Measurements on GaP (zincblende, F-43m) at ambient pressure find a highest zone-centre phonon of 365 cm⁻¹ (quoted experimental phonon frequency). When zinc-blende GaP (under 0.5 GPa) is calculated with PBEsol (remark: without LO-TO splitting), the highest-frequency Γ mode without LO–TO splitting is 359 1/cm.